First-principles data

With r2SCAN+rVV10, we obtain for a neutral Sb vacancy in Na8SnSb4 [Fd-3m] (Sb-rich) a defect formation energy of 1.42 eV.
With r2SCAN, we obtain for Ag1 Al1 Au2 [I4/mmm] a ⟨q_Bader⟩(Au) of -0.91 e, a ⟨q_Bader⟩(Ag) of 0.14 e and a ⟨q_Bader⟩(Al) of 1.68 e.
Calculations on Cu1 Sb1 Te2 [Cmmm] with r2SCAN (remark: doubtful) yield a mean Fermi speed of 7.443 10⁵ m/s.
Calculations on O32 Si8 Sr1 Zn15 [P1] with r2SCANh yield a volume per atom of 12.6 Å³/atom.
Calculations on recoil-free γ-ray resonance absorption by tin-119 in kagome Fe3Sn2 [R-3m] with r2SCAN yield an average isomer shift relative to CaSnO3 or SnO2 of 1.83 mm/s.
With PET-OMat-S (machine-learned potential), we obtain for Cd1 Fe1 Pt2 [P4/mmm] a formation enthalpy of -0.27 eV per atom.
Calculations on Fe1 Mn2 Si1 [P4/mmm] with PBEsol yield a formation enthalpy of -0.30 eV per atom.
Calculations on Ho2O3 [C2/m] with r2SCAN yield a CBM effective mass of 1.10 m_0.
With r2SCAN, we obtain for Nb2PtAl3 [P63/mmc] a formation enthalpy of -0.77 eV per atom.
Calculations on Bi1 Cu1 S2 [Pnma] with r2SCAN with spin–orbit coupling (remark: The undoped crystal's own electrons and holes change the coefficient by 10 μV/K or more up to 10¹⁹ per cm³ at 600 K and up to 10²⁰ at 900 K, and the second set's often at heavier doping and lower temperature too. Those values, of which some even have their sign reversed, hang on the gap, and on giving electrons and holes the same relaxation time. r2SCAN usually makes a gap too narrow) yield a conductivity-to-relaxation-time ratio (undoped, c direction, 300 K) of 4.6e-05 ×10¹⁸ per Ω m s, a conductivity-to-relaxation-time ratio (undoped, c direction, 600 K) of 0.027 ×10¹⁸ per Ω m s and a conductivity-to-relaxation-time ratio (undoped, c direction, 900 K) of 0.26 ×10¹⁸ per Ω m s.
Calculations on Ca1 Ge2 Ir1 Zn1 [I-4m2] with r2SCAN yield a Ca-site V_zz of -0.64 ×10²¹ V/m², an EFG asymmetry parameter η at the Ca site of 0.00, a Ca quadrupolar coupling magnitude of 0.633 MHz, a highest-frequency Ca NQR line of 0.136 MHz, a Zn-site V_zz of 1.39 ×10²¹ V/m² and an EFG asymmetry parameter η at the Zn site of 0.00.
Calculations on Mo1 O6 Te1 Zn1 [P21212] with r2SCAN and r2SCAN+rVV10 (remark: signs depend on the cell's orientation) yield an ionic part of the EO coefficient r52 of -3.11 pm/V, an ionic part of the EO coefficient r41 of -2.03 pm/V and an ionic part of the EO coefficient r63 of -1.10 pm/V.
With r2SCAN, we obtain for ScZrAl2 [P4/mmm] a reflectance at 450 nm of 48 %, a reflectance at 550 nm of 50 %, a reflectance at 633 nm of 50 % and a reflectance at 650 nm of 50 %.
In the lab, HfO2 (P21/c) shows a volume of 11.53 Å³/atom (diffraction). With r2SCAN, we obtain for monoclinic HfO2 [P21/c] a volume per atom of 11.5 Å³/atom.
With r2SCAN+rVV10, we obtain for C8H8INO4S [P-1] a N-site V_zz of -11.4 ×10²¹ V/m², an EFG asymmetry parameter η at the N site of 0.32, a N quadrupolar coupling magnitude of 5.63 MHz, a highest-frequency N NQR line of 4.68 MHz, a S-site V_zz of 3.70 ×10²¹ V/m² and an EFG asymmetry parameter η at the S site of 0.18.
Calculations on Ba2 Sc1 Sr1 [P4mm] with PBEsol yield a lowest optical phonon frequency at Γ (imaginary shown as negative) of 47.67 cm^-1.
Calculations on Mg1 O3 Pt1 [R-3] (temperature: 300) with r2SCAN yield a c-axis κ_lat at room temperature from first-principles Boltzmann transport (r²SCAN) of 13.74 W/(m·K).
Calculations on a defect pair of a Ta-for-Zr substitution and a Cl-for-O substitution in monoclinic ZrO2 with r2SCAN yield a (2+/4+) thermodynamic transition level above the valence band edge of -0.32 eV, a (1+/2+) thermodynamic transition level above the valence band edge of 3.40 eV, a (0/1+) thermodynamic transition level above the valence band edge of 3.77 eV and a (2-/0) thermodynamic transition level above the valence band edge of 4.27 eV.
With r2SCAN, we obtain for alpha-Sn2P2O7 [P21/c] a Sn-site V_zz of -20.9 ×10²¹ V/m², an EFG asymmetry parameter η at the Sn site of 0.12, a P-site V_zz of 6.11 ×10²¹ V/m² and an EFG asymmetry parameter η at the P site of 0.19.
Calculations on Sr3SnO [P63/mmc] with r2SCAN yield a formation enthalpy of -1.68 eV per atom.
Calculations on C4H18B12 [C2/c] with r2SCAN+rVV10 yield a bandgap pressure coefficient α_P of -60.0 meV/GPa, a theoretical volumetric deformation potential of the energy gap of 0.53 eV, a theoretical change in the smallest direct energy gap per unit volumetric strain of 0.06 eV and a K of 8.8 GPa.
Calculations on C20H12Br2N2 [P-1] with r2SCAN+rVV10 yield a number of electrons in occupied 4p states per Br atom of 5.0 and an occupied Br 4p band center relative to the valence band maximum of -2.47 eV.
With r2SCAN, we obtain for Bi1 F7 Ge1 [P21] a bandgap pressure coefficient α_P of 23.6 meV/GPa, a theoretical volumetric deformation potential of the energy gap of -0.92 eV, a theoretical change in the smallest direct energy gap per unit volumetric strain of -0.78 eV and a K of 38.9 GPa.
With r2SCAN, we obtain for Bi1 O2 Y2 [I4/mmm] (600 K) a cubic anharmonicity of the forces at classical thermal amplitudes as a percentage of the harmonic term of 20, a percentage contribution of four-phonon processes to the scattering of heat-carrying phonons of 18 and a percentage contribution of tunneling to thermal conductivity of 6.